DFT results

At the DFT-r2SCAN level, orthorhombic copper indium oxide Cu2In2O5 [Pna21] shows a formation energy per atom of -1.3 eV per atom.

According to DFT-r2SCAN, Co8Fe4GaSi3 [Pm-3m] has a N(E) within ~0.4 eV of EF of 0.229 states/eV per atom, a spin polarization ratio near the Fermi energy of 43.61 % and a max. atomic spin moment ms of 3.062 μ_B.

In experiments on InSb2Se4Br (C2/m), the volume is 27.35 Å³/atom (293 K, diffraction). At the DFT-HSE06 level, monoclinic InSb2Se4Br [C2/m] shows a cell volume per atom of 28 Å³ per atom.

At the r2SCAN+rVV10 with HSE06 band edges level, a SrSnO3 (010) (Pnma)/Cu2CdGeSe4 (001) (I-42m) junction shows a hole barrier from SrSnO3 into Cu2CdGeSe4 of -1.39 eV and an electron barrier from Cu2CdGeSe4 into SrSnO3 of 1.35 eV.

According to DFT-r2SCAN, tetragonal Pt-Au-Cu compound Pt2AuCu3 [P4/mmm] has a min. optical phonon freq. at Γ (imag. as negative) of 82.08 1/cm.

At the DFT-HSE06 level, rhombohedral Fr2HCl [R-3m] shows a theoretical min. direct gap of 3.98 eV, a theoretical band gap including spin-orbit coupling of 3.69 eV and a theoretical min. direct gap (incl. SOC) of 3.95 eV.

In the lab, unstrained SrTaNO2 (perovskite, I4/mcm) shows an optical gap of 2.1 eV (powder, from absorption onset wavelength, diffuse reflectance). According to evGW0@r2SCAN, orthorhombic SrTaNO2 [Ima2] (under biaxial strain of -4.5% in the (001) plane) has a theoretical lowest direct band-gap energy E_dir of 1.893 eV.

According to PET-MAD-S 1.6 (machine-learned potential), BaSrPtSi [R3m] has a min. optical phonon freq. at Γ (imag. as negative) of 60.15 1/cm.